Simulation summary

When CoLaRhSi2 (I-4m2) is calculated with r²SCAN, the cell volume per atom is 17.1 Å³/atom.

When AlCa3Li4N6P (Cm) is calculated with r²SCAN, the cell volume per atom is 11.4 Å³/atom.

We ran vdW-DF3-opt2 on ScPt2Cu (I4/mmm) and found that its cell volume per atom is 15.2 Å³/atom.

We ran r²SCAN-L on B1 zirconium mononitride (under uniaxial strain of +2.4% in the [001] direction) and found that its cell volume per atom is 12.3 Å³/atom. Experiment gives unstrained ZrN (Fm-3m) a volume of 11.99 Å³/atom (diffraction).

When HfRh5 (Cmmm) (at 2 GPa) is calculated with r²SCAN, the cell volume per atom is 14.5 Å³/atom.

When CoTe5Y6 (C2/m) is calculated with r²SCAN+rVV10, the cell volume per atom is 28.6 Å³/atom.

We ran r²SCAN+D3(BJ) on C6H4O4 (P21/c) and found that its cell volume per atom is 9.7 Å³/atom.

When cubic thallium(I) iodide is calculated with BLYP, the cell volume per atom is 44.2 Å³/atom. Measurements on it find a volume of 36.99 Å³/atom (diffraction).